First-principles data

| Compound | Symmetry | Case | Method | Remark | Mean atomic volume [Å3/atom] | lab value |
|---|---|---|---|---|---|---|
| W3Cr5 | Amm2 | - | r2SCAN | - | 13.9 | - |
| W2Te2SeS | P21 | - | r2SCAN+rVV10 | - | 23.2 | - |
| Y2Rh3PtGa4 | P-4m2 | - | r2SCAN | - | 17.8 | - |
| GaAsS4 | I-4 | - | PBEsol | - | 23.3 | - |
| SrEu2V2O8 | R-3m | - | r2SCAN | - | 13.7 | - |
| ZrN | P-62m | (0001) in-plane biaxial strain of +2.4% | r2SCAN | - | 13.7 | unstrained ZrN (Fm-3m): volume 11.99 Å³/atom (diffraction) |
| BaCu | Cmcm | - | HSE06 | doubtful: it relaxed to a cell whose proportions differ from the given one's by over 8% | 36.3 | - |
| SiHBr3 | P63 | under 8 GPa | HSE06+D3 | - | 20.8 | - |
| 2H-MoTe2 | P63/mmc | - | r2SCAN+rVV10 | - | 25.7 | volume 24.96 Å³/atom (diffraction) |
| PbSiGe6 | I-4 | +3% biaxial strain in the (001) plane | r2SCAN | - | 25.2 | - |
| TcOF2 | Pnna | - | r2SCAN | - | 14.1 | - |
| AgNpBr5 | C2/c | - | r2SCAN+rVV10 | - | 33.1 | - |
| Sc8Ag | I4/mmm | - | r2SCAN | - | 23.8 | - |
| Pt9Al2Sn | P-3m1 | - | HISS | - | 15.0 | - |
| Ca3As2 | P63/mmc | - | HSE06 | - | 33.1 | - |
| Ga5Al3Se7S | P3m1 | - | HSE06+D3 | - | 24.8 | - |
| CePa2O7 | R-3m | - | r2SCAN+rVV10 | - | 13.4 | - |
| CsNa2SbSe4 | I-42m | - | PBEsol | - | 32.9 | - |
| La3SbS6 | Cmc21 | - | r2SCAN+rVV10 | - | 27.1 | - |
| PbSbAsO6 | P312 | - | LDA | - | 13.3 | - |
| Sr4SbNSe | I4mm | - | HSE06 | - | 29.9 | - |
| KAg | R-3m | - | r2SCAN+rVV10 | - | 40.7 | - |
| MnHfTaO6 | P42nm | - | r2SCAN+U | - | 11.7 | - |
| Y2Sc2Sn2N | I4/mmm | - | HSE06 | - | 22.1 | - |